Simulation summary

Compound  Space group  Method  Remark  Bulk/shear modulus ratio  Longitudinal sound velocity [km s⁻¹]  Shear sound velocity [km s⁻¹]  vm [km s⁻¹]  Debye temperature [K]  Amorphous limit of the lattice thermal conductivity [W/m-K]  experiment
monoclinic C₁₂H₁₄N₆O  Cc  r2SCAN+rVV10  -  2.78  3.50  1.73  1.94  274  0.87  -
monoclinic MnFeV₄O₁₂  C2  r2SCAN+U  -  2.20  5.27  2.80  3.13  388  1.0  -
tetragonal ScNi₉Sb₂  P4/mmm  r2SCAN meta-GGA  metallic, and in good metals electrons carry most of the heat  2.16  5.67  3.03  3.39  435  1.2  -
hexagonal Sc₃PdCu₂In₃  P6̄2m  r2SCAN meta-GGA  metallic, and in good metals electrons carry most of the heat  2.28  4.69  2.47  2.76  309  0.76  -
hexagonal La₂NiSi₃  P6/mmm  r2SCAN meta-GGA  metallic, and in good metals electrons carry most of the heat  1.39  5.82  3.53  3.90  421  0.94  -
monoclinic Mg₄Ga₅  C2/m  r2SCAN meta-GGA  metallic, and in good metals electrons carry most of the heat  2.36  4.41  2.29  2.57  286  0.70  -
B-type scandium oxide  C2/m  r2SCAN meta-GGA  -  2.24  8.55  4.53  5.06  676  2.0  Sc2O3 (Ia-3): longitudinal speed of sound = 8.8 km/s (at room temperature, by ultrasonic pulse-echo, on a polycrystal), transverse speed of sound = 4.801 km/s (polycrystal, 99.8% dense, ultrasonic pulse-echo)
monoclinic La₅Te₆  C2/m  r2SCAN+rVV10  metallic, and in good metals electrons carry most of the heat  1.86  3.57  2.00  2.22  200  0.38  -
rhombohedral CaAl₂Sb₂O₇  R32  r2SCAN meta-GGA  -  2.33  5.12  2.68  3.00  360  0.95  -
orthorhombic Yb(OH)₂Cl  Pnma  r2SCAN+rVV10  -  1.75  4.35  2.48  2.75  366  1.0  -
hexagonal ZrPdZn  P6₃/mmc  r2SCAN meta-GGA  metallic, and in good metals electrons carry most of the heat  2.86  4.76  2.32  2.61  305  0.80  -
spinel cadmium aluminum selenide  -  r2SCAN meta-GGA  -  2.48  4.69  2.40  2.69  282  0.65  -
PuTcB2  Pnma  r2SCAN meta-GGA  metallic, and in good metals electrons carry most of the heat  1.83  5.23  2.94  3.27  418  1.1  -
LiTlHg2S4  I-42m  r2SCAN+rVV10  -  3.60  3.23  1.45  1.64  168  0.41  -
ZrGeTe3Se  Cmc21  r2SCAN+rVV10  -  1.50  2.92  1.73  1.92  186  0.38  -
monoclinic C₃H₅CuN₄S  P2₁/c  r2SCAN+rVV10  -  1.79  3.99  2.25  2.51  345  1.0  -
cubic TaZn₇  Fm3̄m  r2SCAN meta-GGA  metallic, and in good metals electrons carry most of the heat  2.82  4.29  2.11  2.37  287  0.79  -
C10H22  P-1  r2SCAN+rVV10  -  1.81  4.18  2.36  2.62  403  1.3  -
NaAlP2O7  P21/c  r2SCAN meta-GGA  -  1.54  7.70  4.55  5.04  676  1.9  -
tetragonal MoPt₇  I4/mmm  r2SCAN meta-GGA  metallic, and in good metals electrons carry most of the heat  3.28  4.39  2.05  2.30  276  0.77  -
tetragonal SrCaO₂  I4₁/amd  r2SCAN meta-GGA  -  1.52  6.74  3.99  4.42  528  1.3  -
CuTiSn2S5  Cmc21  r2SCAN+rVV10  metallic, and in good metals electrons carry most of the heat  1.63  3.64  2.12  2.35  257  0.59  -
hexagonal Y₃Rh₂AuIn₃  P6̄2m  r2SCAN meta-GGA  metallic, and in good metals electrons carry most of the heat  3.77  3.98  1.76  1.99  212  0.54  -
tetragonal Zr₃AuZn₂  P4/mmm  r2SCAN meta-GGA  metallic, and in good metals electrons carry most of the heat  3.72  4.34  1.93  2.18  244  0.64  -